## FeSi2 (tetragonal, P4/mmm, Z = 1, in equilibrium with high-Si phase)
Lab-measured results
conventional cell volume: 37 Å³

## CaPdAl (Pbcm, Z = 4, X-ray diffraction)
Lab-measured results
conventional cell volume: 252 Å³

## Na10CaSn12 (I-43m, 46 atoms per cell, 293 K, diffraction)
Lab-measured results
conventional cell volume: 1400 Å³

## Mn3Al2Ge3O12 (garnet, Ia-3d, Z = 8, X-ray diffraction)
Lab-measured results
conventional cell volume: 1680 Å³

## PrC6N9 (Cmcm, 64 atoms per cell, diffraction)
Lab-measured results
conventional cell volume: 921 Å³

## Sr2HoRuO6 (P21/c, 20 atoms per cell, diffraction)
Lab-measured results
conventional cell volume: 272 Å³

## CsSnI3 (cubic perovskite, Pm-3m, Z = 1, 478 K)
Lab-measured results
conventional cell volume: 239 Å³

## CeNi3 (hP24, P63/mmc, Z = 6)
Lab-measured results
conventional cell volume: 355 Å³